Computed values

| crystal | space group | experimental value | theory | computed minimum vertical gap between the valence and conduction bands [eV] |
|---|---|---|---|---|
| Mg2MoO4Br2 | P42/mmc, #131 | - | GGA-PBE | 3.71 |
| KAuTe | Pmma, #51 | - | HSE | 1.35 |
| antimony telluride | C2/m, #12 | - | HSE | 0.69 |
| rubidium disulfide | P-62m, #189 | - | HSE | 2.82 |
| L-antimony(III) oxyfluoride | - | - | HSE | 4.61 |
| rhombohedral perovskite cesium germanium iodide | - | band gap 1.51 eV (20 K, band-edge photoluminescence peak) | r²SCAN+rVV10 | 0.83 |
| sodium hexafluorophosphate | P-31c, #163 | - | HSE | 10.18 |
| Hg3(BF4)F | I-4 | - | HSE | 3.05 |
| Cs3BaF5 | I4/mcm, #140 | - | r²SCAN | 5.40 |
| BaSi2O2N2 | Pbcn | - | HSE | 4.47 |
| KLuTe2 | R-3m, #166 | - | HSE | 3.16 |
| K3BC2N2 | Cm, #8 | - | r²SCAN | 2.08 |
| NaYCdO3 | C2/m, #12 | - | HSE | 3.75 |
| LiZnN | F-43m | band gap 1.98 eV (photoacoustic spectroscopy) | r²SCAN | 1.05 |
| LiY2CuTe4 | P3m1, #156 | - | HSE | 2.32 |
| LiBa2B5O10 | P21/m, #11 | - | r²SCAN | 5.79 |